Calculated properties

compound  symmetry  case  functional  remark  result  lab value
orthorhombic Mg₃ZrPt₂  #26  -  r2SCAN  -  states at Fermi level with spin-orbit coupling 0.50 per eV per atom; cohesive energy with spin-orbit coupling 4.26 eV/atom  -
monoclinic Sc₃BiSb₂  #15  -  r2SCAN+rVV10  -  volume 25.7 Å³ per atom  -
monoclinic ordered Al₀.₃₇₅In₀.₃₇₅Ga₀.₂₅P₀.₂₅As₀.₇₅  #8  -  r2SCAN  -  mean distance from In to its 4 nearest neighbours 2.592 Å; mean distance from Al to its 4 nearest neighbours 2.435 Å  -
monoclinic Ta₂O₅  #12  -  r2SCAN  -  electron Frohlich coupling 1.88; electron polaron binding 160 meV; electron polaron mass 0.75 m_e; mean longitudinal polar phonon 84 meV  -
triclinic BiSb₃Nb₄O₁₆  #1  -  r2SCAN  -  volume 14.0 Å³ per atom  -
tetragonal LaOCl(001) deposited on hexagonal Ti(10-10)  -  -  r2SCAN+rVV10  this method missed its lab check  static permittivity of the film's bulk crystal along the normal 10.5; electronic permittivity of the film's bulk crystal along the normal 3.95  -
triclinic SrAg₂SiSSe₃  #1  -  PBEsol  -  lowest optical phonon at the zone centre (negative if imaginary) 34.36 cm⁻¹  -
cubic Cd₃BeS₄  #215  Cd self-interstitial, in the growth that favours it most  r2SCAN with HSE06 band edges  further charges may be stable  formation energy with Fermi level at valence band top (charge +2) -1.17 eV; formation energy with Fermi level at valence band top (charge 0) 2.73 eV; formation energy with Fermi level at valence band top (charge -1) 6.17 eV  -
1T-HfSe₂  #164  +2.4% shear strain between [1-100] and [11-20]  HSE06+D3(BJ)  -  calculated smallest direct gap 2.053 eV  unstrained HfSe2 (1T, P-3m1): smallest direct gap = 2.02 eV (reflectivity)
orthorhombic Nb₁₂In₃Si  #47  -  r2SCAN  -  unscreened plasma energy of free electrons 3.06 eV; least unscreened plasma energy over polarisations 2.88 eV; lowest plasmon 18.92 eV; plasmonic quality −ε1/ε2 at 633 nm 0.01; sunlight absorbed by an opaque piece 38 %; daylight through a 10 nm film 19 %  -
triclinic C₂₀H₂₂Br₂N₂O₂  #2  -  r2SCAN+rVV10  -  elastic constant (C44) 11.8 GPa; elastic constant (C55) 4.5 GPa; elastic constant (C66) 5.1 GPa; elastic constant (C14) 0.7 GPa; elastic constant (C15) -0.7 GPa; elastic constant (C16) -0.6 GPa  -
orthorhombic SrRuO₃  #65  -  r2SCAN  -  log moment slope with log volume 2.45; hydrostatic bulk modulus 153 GPa  SrRuO3 (orthorhombic perovskite, Pnma): bulk modulus = 192 GPa (powder, 300 K, high-pressure XRD equation of state)
triclinic C₇H₇Ag₂BrO₈S  #2  -  r2SCAN+rVV10 shifted to the HSE06 gap  -  refractive index at long wavelengths 1.82; electronic permittivity 3.30; refractive index at 589 nm 1.86; birefringence at long wavelengths 0.311; birefringence at 589 nm 0.350; Abbe number 22  -
monoclinic La₆RhCl₁₁  #12  -  HSE06  -  calculated least direct gap 1.41 eV; calculated band gap with spin-orbit coupling 1.30 eV  -
tetragonal Y₂Ru₅SiB₂  #127  -  r2SCAN  -  unscreened plasma energy of free electrons 3.63 eV; least unscreened plasma energy over polarisations 2.88 eV; lowest plasmon 16.74 eV; sunlight absorbed by an opaque piece 47 %; daylight through a 10 nm film 34 %; width of hyperbolic range 0.00 eV  -
orthorhombic TmAlSi  #63  -  r2SCAN  -  nearest neighbours (Al–Si) 2.63 Å; nearest neighbours (Tm–Si) 2.86 Å  -